cubic niobium-germanium (111) on top of hexagonal NdGa2 (0001) / r2SCAN+rVV10 / interface separation energy: 3.88 J m-2 / minimum interfacial distance: 2.73 Å / work function difference (Nb3Ge minus NdGa2): -0.686 eV
RbNd2CuS4 [Cmcm] / r2SCAN / hole mass along the a-axis: 0.90 m₀ / mh* (∥ c): 2.9 m₀ / b-axis hole effective mass: 8.5 m₀
tetragonal MgBaS2 [P4/nmm, no. 129] / r2SCAN+rVV10 / VB1–VB2 splitting: 0.00 eV
triclinic C7H14BrNO [P-1, no. 2] / r2SCAN+rVV10 / C 2p orbital occupancy per atom: 2.9 / occupied C 2p band center relative to the valence band maximum: -5.17 eV / H 1s orbital occupancy per atom: 0.7 / occupied H 1s band center relative to the valence band maximum: -5.61 eV / O 2p orbital occupancy per atom: 4.5 / occupied O 2p band center relative to the valence band maximum: -3.67 eV
tetragonal Ru3Ti [I4/mmm, no. 139] / HSE06 / stiffness matrix element C44: 153.8 GPa / ν_VRH: 0.320 / aggregate compressional wave velocity VP: 6.435 km/s / transverse sound velocity vt of the polycrystalline aggregate: 3.310 km/s / elastic-constant Debye temperature TD: 460.1 K
a-HfZrON (18.4 at.% Hf, 16.3 at.% Zr, 56.8 at.% O and 8.5 at.% N) / r2SCAN+rVV10 (remark: a learned potential made the glass; this method failed its lab check; its conductivities tend to be low) / kAF (T = 300 K): 0.900 W/m·K / thermal diffusivity coefficient at 300 K: 0.357 mm²/s
Zr2MnPt [P4/mmm] / r2SCAN / ħω_p (intraband, unscreened): 4.06 eV / lowest of the three principal unscreened plasma energies: 1.90 eV / first (lowest) plasmon energy: 15.19 eV / localized surface plasmon resonance quality factor −ε1/ε2 at 633 nm: 0.46 / solar-weighted absorptance of an optically thick sample: 39 % / T_lum (film thickness 10 nm): 32 %
monoclinic Bi2PdCa2 [C2/m, no. 12] / r2SCAN+rVV10 / avg. Bader vol. (Ca): 15.3 Å^3 / avg. Bader vol. (Pd): 26.4 Å^3 / avg. Bader vol. (Bi): 39.5 Å^3
orthorhombic BaIBr (barium bromoiodide) [Pnma, no. 62] / DD-r2SCANH / theoretical minimum vertical band gap: 5.551 eV [experimental value: band gap 5.58 eV (measured exciton peak)]
triclinic VBr3F6 [P-1, no. 2] / r2SCAN+rVV10 / mean Bader effective charge QB of V: 2.62 e / mean Bader effective charge QB of Br: 0.28 e / mean Bader effective charge QB of F: -0.58 e
orthorhombic Ga3CuZr2 [Fmmm, no. 69] / r2SCAN / ħω_p (intraband, unscreened): 3.36 eV / lowest of the three principal unscreened plasma energies: 2.64 eV / first (lowest) plasmon energy: 15.77 eV / solar-weighted absorptance of an optically thick sample: 48 % / T_lum (film thickness 10 nm): 26 % / spectral extent of optical hyperbolicity: 0.00 eV
β-germanium nitride [P6_3/m, no. 176], phosphorus substituting for nitrogen (P_N), 6h site at (0.33, 0.3, 0.25), in equilibrium with the host's decomposition products / r2SCAN with HSE06 band edges / charge-state +2 formation energy (EF at the VB maximum): 2.54 eV / charge-state +1 formation energy (EF at the VB maximum): 2.56 eV / charge-state 0 formation energy (EF at the VB maximum): 3.60 eV